Measured properties

Task: give the experimental result for YInAu2 (Fm-3m, Z = 4).
Answer: volume of the conventional unit cell 327.5 Å³